Simulation summary

[r2SCAN with HSE06 band edges] RbBS3 (P21/c), P on S's site, site 4e at 0.43 0.68 0.67: trap level E_t − E_v (1+/0) = 0.86 eV, trap depth E_c − E_t (1+/0) = 2.61 eV, trap level E_t − E_v (0/1−) = 1.30 eV, trap depth E_c − E_t (0/1−) = 2.17 eV
[r2SCAN meta-GGA] Al2Pd3Nb (P4/mmm, #123): Nb-4d N(E_F) per eV per Nb atom = 1.50, Pd-4d N(E_F) per eV per Pd atom = 0.32, Al-3p N(E_F) per eV per Al atom = 0.35
[rMS-RPBEl] NiCuNbMg (F-43m, #216), at the lattice parameters of MgNbIrNi: net spin moment = 0.0 Bohr magnetons per atom
[r2SCAN meta-GGA] TiMnH6 (R-3m, #166): density of states N(E) averaged over approximately E_F ± 0.2 eV = 0.272 states/eV per atom, spin polarisation near the Fermi level = 18.12 %, largest atomic spin magnetic moment = 2.864 Bohr magnetons
[HSE06 hybrid DFT] Nb3Te (Pm-3n), Nb 3d5/2 core level: XPS binding energy referenced to E_F = 201.84 eV
[r2SCAN meta-GGA] InAu6Pt (Amm2, #38): interband imaginary permittivity ε″ at 3 eV = 8.3, interband imaginary permittivity ε″ at 5 eV = 5.5
[r2SCAN meta-GGA] Al12Sr7RaO24Se2 (R3m, #160): net spin moment = 0.0 Bohr magnetons per atom
[MACE-MPA-0 (machine-learned potential)] Y6AsP4Bi (C2/m, #12): formation enthalpy = -1.5 eV/atom
[r2SCAN meta-GGA] MgO2 (Pa-3): computed smallest valence-to-conduction band separation at the same k-point = 4.82 eV; vs expt.: MgO2 (Pa-3): optical gap = 4.41 eV (nanostructure, UV-Vis absorption)
[r2SCAN meta-GGA] RuY2 (I4/mcm, #140): G-modulus = 23.7 GPa, Young's modulus E = 64.5 GPa, Poisson's ratio = 0.36, mass density = 6.32 g/cm^3, bulk modulus (K) = 78.0 GPa, A_U = 3.6
[r2SCAN+rVV10 and r2SCAN] Au2BaGeSe2S2 (C2, #5) (remark: signs depend on the cell's orientation): piezoelectric stress constant (e14) = 0.11 C m⁻², piezoelectric stress constant (e16) = -0.04 C m⁻², piezoelectric stress constant (e21) = -0.15 C m⁻², piezoelectric stress constant (e22) = -0.18 C m⁻², piezoelectric stress constant (e23) = 0.21 C m⁻², piezoelectric stress constant (e25) = -0.04 C m⁻²
[r2SCAN+rVV10] AuY8Sb3Te4 (R-3m, #166): saturation magnetic polarisation J_s = 0.022 T, spin polarisation P(E_F) = -48 %
[r2SCAN meta-GGA] Ni5Ga3 (Pbam): atomic volume = 12 Å³ per atom; vs expt.: Ni5Ga3 (Cmmm): volume = 11.92 Å³/atom (diffraction)
[r2SCAN meta-GGA] Ti10VBi5 (I422): absolute value of the spin moment μ_S at the V site (SOC included) = 1.53 Bohr magnetons
[r2SCAN+U+rVV10] CoCs4O4 (I-42m, #121): formation enthalpy = -1.3 eV/atom
[r2SCAN+U] Mn3Fe2Ge3O12 (Ia-3d): m_e* (DOS) = 1.6 m0, electron effective density of states (Nc) at 300 K = 5.2e+19 cm⁻³, spacing of the two lowest conduction bands in the spin channel of the CBM = 0.06 eV, energy of the opposite-spin conduction band minimum above the CBM = 0.85 eV, hole eff. mass = 20 m0, hole DOS mass m_dh = 20 m0
[PBEsol on HSE06 bands + SOC] ScLiS2 (P-3m1, #164): direction-averaged μ_e at 300 K = 46.69 cm2/V·s, basal-plane electron mobility at 300 K = 55.62 cm2/V·s, μ_n (∥ c, T = 300 K) = 28.81 cm2/V·s, direction-averaged hole drift mobility at 300 K = 41.94 cm2/V·s, basal-plane hole mobility at 300 K = 59.29 cm2/V·s, μ_h along c at 300 K = 7.241 cm2/V·s
[r2SCAN+rVV10 shifted to the HSE06 gap] ErTbTl2Se4 (P2/m, #10): static refractive index n(0) = 2.73, high-frequency dielectric constant = 7.46, n at 589 nm = 2.98, zero-frequency electronic birefringence Δn(0) = 0.098, Δn at 589 nm = 0.126, E_onset (direct absorption, α = 1/μm) = 2.91 eV
[r2SCAN with HSE06 band edges] NbAlBaO5 (C2/c, #15), Al-on-Nb antisite defect (Al(Nb)): spectral width of the emission at T = 300 K (e⁻ capture, initial q = -1) = 0.70 eV
[r2SCAN meta-GGA] melilite-type MgBa2Si2O7: formation enthalpy = -3.2 eV/atom
[r2SCAN + SOC] CdRbBr3 (Pnma, #62), electrons as charge carriers: Seebeck coefficient (1e+18 cm⁻³ doping, 600 K) = -452 μV/K, Seebeck coefficient (1e+19 cm⁻³ doping, 600 K) = -258 μV/K, Seebeck coefficient (1e+20 cm⁻³ doping, 600 K) = -96 μV/K
[r2SCAN meta-GGA] beta-BiCsS2 (P21/c, #14): atomic volume = 35 Å³ per atom
[r2SCAN+D3(BJ)] ZrHf2S5Se (Cm, #8): atomic volume = 23 Å³ per atom
[DFT (PBEsol)] Ba2SiGeO6 (P21, #4): min. optical phonon freq. at Γ (imag. as negative) = 35.42 1/cm, direction-averaged optical dielectric constant = 3.200, directionally averaged long-wavelength refractive index = 1.789
[DFT-LDA] α-Mg2C3, (001) in-plane biaxial strain of -2.4%: total energy per atom referenced to zero strain = 8.851 meV atom⁻¹, mean biaxial stress (tension positive) = -4.805 GPa
[r2SCAN meta-GGA] HfPdF6 (R-3, #148): formation enthalpy = -3.0 eV/atom
[AM05] Ca3Ta2O8 (C2/m): CBM effective mass = 0.50 m0
[r2SCAN meta-GGA] GaAgBa3 (C2/m, #12): atomic volume = 43 Å³ per atom
[r2SCAN meta-GGA] Ca2CuFeO3S (P4/nmm): bulk modulus B = 109 GPa
[r2SCAN+rVV10] BiTeCl (P63mc, #186): rms atomic displacement of bismuth per Cartesian direction at 0 K = 0.038 Å, rms atomic displacement of tellurium per Cartesian direction at 0 K = 0.041 Å, rms atomic displacement of chlorine per Cartesian direction at 0 K = 0.064 Å
[HSE06 hybrid DFT] AgHg2InSe4 (I-42m): atomic volume = 29 Å³ per atom
[r2SCAN with HSE06 band edges] PbHgP14 (Pnma, #62), substitutional Ge on the P site (Ge(P)), 4c site (0.09, 0.25, 0.39) (remark: further charges may be stable): trap level E_t − E_v (0/1−) = 0.73 eV, trap depth E_c − E_t (0/1−) = 1.31 eV